Crystal; Symmetry; System; Functional; Remark; Result; measured
Cu2FeSiSe4 (001); No. 121; top layer half a layer of Cu, then 2 Se; r2SCAN meta-GGA; -; mean of the two principal surface stresses (tension positive) 0.0 N/m; -
VO3; No. 12; -; r2SCAN+rVV10; -; "closest O–O contact distance 1.20 Å; shortest V–O bond length 1.56 Å"; -
Y2Co2NiB6; No. 65; -; r2SCAN meta-GGA; -; "principal EFG component Vzz at the Y site 5.47 ×10²¹ V/m²; Y-site field-gradient asymmetry parameter 0.71; principal EFG component Vzz at the Co site 1.35 ×10²¹ V/m²; Co-site field-gradient asymmetry parameter 0.43; Co quadrupolar coupling constant CQ (absolute value) 13.7 MHz; highest Co NQR frequency 2.87 MHz"; -
Li2O; Pnma; -2.4% biaxial strain in the (001) plane; vdW-DF2; -; mean atomic volume 8.0 Å^3/atom; unstrained Li2O (Fm-3m): volume 8.18 Å³/atom (diffraction)
ZrCu3S4; P-43m; -; PET-OMat-S (machine-learned potential); -; E_f -0.61 eV atom⁻¹; -
Na2SiS3; No. 36; -; r2SCAN meta-GGA; -; E_f -1.16 eV atom⁻¹; -
Na2InAcI6; No. 146; -; r2SCAN+rVV10; -; E_f -1.36 eV atom⁻¹; -
RbV4O9; No. 40; -; PBE+U; -; mean atomic volume 17.1 Å^3/atom; -
In2S2Se; No. 71; -; HSE06 hybrid DFT; -; softest optical mode frequency at q = 0 (negative if unstable) -43.33 1/cm; -
Ru2RhPt; No. 10; -; MS-PBEl; -; Fermi velocity averaged over the Fermi surface 4.583 10⁵ m/s; -
Sr2CaInN; No. 123; -; r2SCAN meta-GGA; -; E_f -0.65 eV atom⁻¹; -
BaNi2Ga5; No. 71; -; r2SCAN meta-GGA; -; "ρ 6.896 g/cm3; average distance from each atom to its closest neighbor 2.500 Å; cell length a 4.077 Å; b 6.983 Å; cell parameter along the c axis 10.21 Å; mean distance d_avg of the 7 nearest atoms from the Ni site 2.446 Å"; -
AgBSe2; No. 15; -; r2SCAN meta-GGA; -; "electron DOS mass mde 0.83 mₑ; effective density of states for electrons at room temperature 1.9e+19 per cm³; energy offset of the second conduction band from the first 0.00 eV; effective mass (holes) 1.2 mₑ; valence band DOS mass 1.9 mₑ; effective DOS Nv (T = 300 K) 6.4e+19 per cm³"; -
ordered In1.5Ga0.5O3; No. 36; -; r2SCAN meta-GGA; signs depend on the cell's orientation; "ionic contribution to the electro-optic coefficient r13 -2.18 pm/V; ionic contribution to the electro-optic coefficient r23 -2.23 pm/V; ionic contribution to the electro-optic coefficient r33 -1.53 pm/V; ionic contribution to the electro-optic coefficient r42 -0.60 pm/V; ionic contribution to the electro-optic coefficient r51 -0.26 pm/V"; -
Sr2AlGeP; No. 11; N substituting for Ge; r2SCAN+rVV10 with HSE06 band edges; -; "zero-phonon line for hole capture in charge state 0 0.48 eV; lattice reorganization energy λ (h⁺ capture, initial q = 0) 0.42 eV; average phonon energy for hole capture in charge state 0 29 meV; classical barrier height Eb for nonradiative h⁺ capture at q = 0 0.00 eV"; -
Ba2RuZnO6; No. 225; ε_[111] = -2%, uniaxial; r2SCAN meta-GGA; not the ground state; "density of states within about 0.2 eV of the Fermi energy 0.499 states/eV per atom; spin polarization near EF 100 %; largest on-site spin moment 1.185 μB; strain-induced change in total energy 3.538 meV atom⁻¹; uniaxial stress σ (positive in tension) -4.383 GPa"; -